Simulation summary

crystal, space group, case, experiment, theory, remark, result
Y3ScRu8, #160, -, -, DFT (r2SCAN), "metallic, and in good metals electrons carry most of the heat", Pugh's ratio B/G 5.80; longitudinal sound velocity v_L 4.86 km/s; transverse speed of sound 1.82 km/s; Debye sound velocity v_D 2.07 km/s; Debye temp. 238 K; theoretical minimum κ_L 0.71 W m-1 K-1
NaNpF4, #141, -, -, r2SCAN shifted to the HSE06 gap, -, refractive index perpendicular to the c axis at 589 nm 1.55; refractive index along the c axis at 589 nm 1.60
MnCo10Al9, #87, -, -, DFT (r2SCAN), the magnetic order is undecided, total magnetic moment per atom 0.00 μB/atom
HfNb2, #139, -, -, DFT (r2SCAN), -, V_zz at the Hf nucleus -14.3 ×10²¹ V/m²; asymmetry parameter of the electric field gradient at Hf 0.00; magnitude of C_Q(Hf) 1162 MHz; position of the highest-frequency peak in the hafnium NQR spectrum 249 MHz; V_zz at the Nb nucleus 4.00 ×10²¹ V/m²; asymmetry parameter of the electric field gradient at Nb 0.00
Sc3VO4Br4, #42, 3 GPa, -, r2SCAN+D3(BJ), -, lowest Γ-point phonon frequency excluding acoustic modes (imaginary reported as negative) 56.54 cm⁻¹
Eu2SnS4, Pbam, -, -, r2SCAN+rVV10, -, B_0 64 GPa
Ca4Mn2O7, #64, -, -, r2SCAN+U, -, Pugh's ratio B/G 1.89; longitudinal sound velocity v_L 7.12 km/s; transverse speed of sound 3.96 km/s; Debye sound velocity v_D 4.41 km/s; Debye temp. 567 K; theoretical minimum κ_L 1.6 W m-1 K-1
FeGe2, I4/mcm, -, "resistivity 80 μΩ cm (single crystal, in the basal plane, 295 K), resistivity 167 μΩ cm (single crystal, along c, 295 K, AC resistance bridge)", DFT (PBEsol), -, a-axis resistivity at 300 K 38 μΩ·cm; c-axis resistivity at 300 K 75 μΩ·cm